{"formula": "HgAl2Te4 (chalcopyrite type, tetragonal, I-4, Z = 2)", "source": "experimental", "volume of the unit cell": "434.1 Å³, or 31.01 Å³ per atom"}
{"formula": "Tl4SnS4 (P21/c, 36 atoms per cell, 293 K, diffraction)", "source": "experimental", "volume of the unit cell": "1027 Å³, or 28.52 Å³ per atom"}
{"formula": "HoPt (Pnma, 8 atoms per cell, polycrystal, diffraction)", "source": "experimental", "volume of the unit cell": "171.1 Å³, or 21.39 Å³ per atom"}
{"formula": "HgS (F-43m, 8 atoms per cell, diffraction)", "source": "experimental", "volume of the unit cell": "200.4 Å³, or 25.05 Å³ per atom"}
{"formula": "GdB6 (CaB6 type, Pm-3m, 7 atoms per cell)", "source": "experimental", "volume of the unit cell": "69.68 Å³, or 9.95 Å³ per atom"}
{"formula": "Lu4Hf3O12 (R-3, hexagonal axes, Z = 3, polycrystal)", "source": "experimental", "volume of the unit cell": "720.9 Å³, or 12.65 Å³ per atom"}
{"formula": "Cu5Yb (CaCu5 type, P6/mmm, Z = 1)", "source": "experimental", "volume of the unit cell": "91.35 Å³, or 15.23 Å³ per atom"}
{"formula": "CsCrCl3 (α, P63/mmc, Z = 2, single crystal, X-ray diffraction)", "source": "experimental", "volume of the unit cell": "284.5 Å³, or 28.45 Å³ per atom"}